Simulation summary

C12H8CoN4O2 (#14) was studied in HSE06, where its computed E_g^dir equals 2.97 eV.

Within HSE06, LaWN3 (#26) is found to have a computed E_g^dir of 1.94 eV, a computed band gap in the presence of spin-orbit coupling of 1.15 eV and a computed direct band gap with SOC of 1.92 eV. As measured, LaWN3 (R3c) has a smallest direct gap of 2.2 eV (powder) and a band gap of 1.2 eV (powder).

Within HSE06, CsAuSe (#63) is found to have a computed E_g^dir of 2.87 eV, a computed band gap in the presence of spin-orbit coupling of 2.49 eV and a computed direct band gap with SOC of 2.77 eV.

Na2MoF8 (#1) was studied in HSE06, where its computed E_g^dir equals 4.43 eV and its computed band gap in the presence of spin-orbit coupling equals 4.43 eV.

Within vdW-DF3-opt2, Ba6Al4(B6O13)(B6O14)(BO3)2 (P-1) is found to have a computed E_g^dir of 4.48 eV.

Within HSE06, RbNa3O2 (#166) is found to have a computed E_g^dir of 2.32 eV.

Within HSE06, CaLaMgTaO6 (#7) is found to have a computed E_g^dir of 5.91 eV and a computed band gap in the presence of spin-orbit coupling of 5.84 eV.

RhPTe (#29) was studied in HSE06, where its computed E_g^dir equals 1.67 eV, its computed band gap in the presence of spin-orbit coupling equals 1.01 eV and its computed direct band gap with SOC equals 1.55 eV.

Within r²SCANh, VWO4 (#13) is found to have a computed E_g^dir of 1.31 eV, a density ρ of 7.49 g/cc and a decomposition energy (negative if stable) of 33 meV per atom.

Ag2CuZnCl6 (#1) was studied in HSE06, where its computed E_g^dir equals 1.69 eV.

Within HSE06, BaCuB2O5 (#5) is found to have a computed E_g^dir of 4.27 eV.

Na2YCl5 (Cmcm) was studied in HSE06, where its computed E_g^dir equals 6.03 eV and its computed band gap in the presence of spin-orbit coupling equals 5.95 eV.